{"formula": "NbTcO4", "sg": "I41md", "xc": "DFT-r2SCAN", "calculated density [g cm⁻³]": 6.24, "energy above the convex hull of competing phases [meV per atom]": 8, "E_coh [eV atom⁻¹]": 6.31}
{"formula": "Co₂MoGa", "sg": "Fm-3m", "xc": "DFT-r2SCAN", "bulk modulus [GPa]": 223}
{"formula": "GeS2", "sg": "I-42d", "xc": "DFT-r2SCAN", "static k value": 8.0}
{"formula": "NaCl-type MgSe", "xc": "DFT-r2SCAN", "CBM effective mass [m_0]": 0.31}
{"formula": "ZrGeO₄", "sg": "P4/nbm", "xc": "DFT-PBE", "remark": "doubtful", "orientationally averaged effective hole mass (harmonic average) [m_0]": 2.201}
{"formula": "Al8Te4Se3S", "sg": "P3m1", "case": "-3.6% biaxial strain in the (0001) plane, other dimensions held", "xc": "r2SCAN+D3(BJ)", "remark": "doubtful", "CBM effective mass [m_0]": 0.61}
{"formula": "Cs₂Cr₂OF₅", "sg": "Fmm2", "xc": "r2SCAN+U", "formation energy from the elements [eV atom⁻¹]": -2.75}
{"formula": "CsRb₄Au₅", "sg": "I4/m", "xc": "DFT-PBE", "magnetic moment per atom [μ_B/atom]": 0.00}
{"formula": "NbTaC", "sg": "P3m1", "xc": "PET-OMat-S (machine-learned potential)", "average volume per atom [A^3/atom]": 14.1}
{"formula": "L12 ZrIr₃", "xc": "DFT-r2SCAN", "electronic DOS in a window of about ±0.2 eV centered on the Fermi energy [states/eV per atom]": 0.637, "average vF [10⁵ m/s]": 5.331, "VRH shear modulus G [GPa]": 165.3, "isotropic Young's modulus in the Voigt–Reuss–Hill (VRH) scheme [GPa]": 416.6, "C11 [GPa]": 440.1, "C12 [GPa]": 214.9}
{"formula": "KMgBO₃", "sg": "C2/m", "xc": "r2SCAN+rVV10", "average volume per atom [A^3/atom]": 14.4, "measured": "KMgBO3 (P213): volume 13.30 Å³/atom (295 K, diffraction)"}
{"formula": "cubic perovskite CsCdF₃", "case": "+2% biaxial (001) strain at constant perpendicular cell length", "xc": "rSCAN", "remark": "doubtful", "orientationally averaged effective hole mass (harmonic average) [m_0]": 0.996}
{"formula": "HfGeO₄", "sg": "Cmmm", "xc": "DFT-PBE", "remark": "without LO-TO splitting", "maximum zone-center phonon frequency (no LO-TO splitting) [1/cm]": 763}
{"formula": "TiMo", "sg": "Cmmm", "xc": "isotropic Eliashberg theory in PBEsol", "isotropic Eliashberg Tc [K]": 6.5, "measured": "Ti0.5Mo0.5 (alloy, β, Im-3m): superconducting temperature 1.8 K (polycrystal, quenched from 1100 °C, magnetic)"}
{"formula": "Co₂Cu", "sg": "P4/mmm", "xc": "WC", "magnetic moment per atom [μ_B/atom]": 1.19}
{"formula": "Hf₂TiC₂N", "sg": "P-3m1", "xc": "SevenNet-l3i5 (machine-learned potential)", "bulk modulus [GPa]": 236}